Within GW (G0W0 from PBE), BeZn2CdSe4 (P-42m) (on the lattice of BeZn2CdS4) is found to have a calculated band-gap energy of 3.1 eV. NH4MnF3 (Pnma) was studied in HSE06, where its calculated band-gap energy equals 5.4 eV. Pb₂ScRuO₆ (lead scandium ruthenium oxide) (C2/m, no. 12) was studied in HSE06, where its calculated band-gap energy equals 1.4 eV. rhombohedral ThZnAsN (R-3m) was studied in HSE06, where its calculated band-gap energy equals 1.4 eV. YBi15Zr16O56 (R-3m) was studied in HSE06, where its calculated band-gap energy equals 4.0 eV. rhombohedral MgIn<sub>4</sub>SnSe<sub>8</sub> (R3m) was studied in HSE06, where its calculated band-gap energy equals 0.0 eV. Within HSE06, Tl₂TbYS₄ (thallium terbium yttrium sulfide) (P2/m, no. 10) (remark: 4f levels left out) is found to have a calculated band-gap energy of 2.1 eV. Within HSE06, trigonal Sr<sub>3</sub>Ta<sub>2</sub>TiO<sub>9</sub> (P-3m1) (uniaxial [11-20] strain of -2.4%) is found to have a calculated band-gap energy of 0.0 eV. Within SCAN0, BaPdSe2O6 (C2/c) is found to have a calculated band-gap energy of 4.5 eV. As measured, BaPdSe2O6 (C2/c) has a band gap of 2.15 eV (powder, diffuse reflectance absorption edge). monoclinic Be<sub>2</sub>HgZnSe<sub>4</sub> (Cm) ([100]–[010] shear strain: +5.4%) was studied in EV93, where its calculated band-gap energy equals 1.6 eV. TaNb3C2Se4 (Cm) was studied in r2SCAN+D3(BJ)+SOC, where its calculated band-gap energy equals 0.0 eV. tetragonal Mg<sub>6</sub>NiPtPd<sub>4</sub> (I4/mmm) was studied in rMS-RPBEl, where its calculated band-gap energy equals 0.0 eV. Within r²SCAN, hexagonal Rh<sub>2</sub>Te (P-62m) is found to have a calculated band-gap energy of 0.0 eV. As measured, Rh2Te (phase not stated) has a band gap of 0 eV (a metal, no gap). Mg16TiGe7Si8N32 (Cm) was studied in r2SCANh, where its calculated band-gap energy equals 4.0 eV. CuC6O6S2F4·6H2O (P-1) was studied in HSE06, where its calculated band-gap energy equals 4.2 eV. orthorhombic Co<sub>5</sub>Ni<sub>3</sub>Pt<sub>2</sub> (Amm2) was studied in HSEsol, where its calculated band-gap energy equals 0.0 eV. Within r²SCAN, tetragonal Zr<sub>5</sub>SiSb<sub>2</sub> (I4/mcm) is found to have a calculated band-gap energy of 0.0 eV. Al2O3 (R-3c) was studied in dielectric-dependent hybrid r2SCAN, where its calculated band-gap energy equals 10.3 eV. In the lab, it shows a band gap of 8.7 eV (α, single crystal). monoclinic VS<sub>4</sub>Br (C2/c) was studied in HSE06, where its calculated band-gap energy equals 0.5 eV. Within optPBE-vdW, cubic NpZn<sub>3</sub> (Pm-3m) (remark: not the ground state) is found to have a calculated band-gap energy of 0.0 eV. tetragonal Cs<sub>2</sub>Rb<sub>5</sub>O<sub>2</sub>Br<sub>3</sub> (I4/mmm) was studied in HSE06, where its calculated band-gap energy equals 1.9 eV. hexagonal EuI<sub>2</sub>F (P6<sub>3</sub>/mmc) was studied in HSE06, where its calculated band-gap energy equals 0.0 eV. trigonal Ba<sub>2</sub>ZnF<sub>6</sub> (P-3m1) was studied in WC, where its calculated band-gap energy equals 5.8 eV. Within HSE06, NaBa3RuO6 (R-3c) is found to have a calculated band-gap energy of 2.9 eV.